Crystal  Symmetry  Theory  Mean atomic volume [A^3/atom]  lab value
Nb4SnB4S  P-6m2  DFT-PBE  12.8  -
Ba2In2O5  Ima2  DFT-r2SCAN  17.0  volume = 16.97 Å³/atom (diffraction)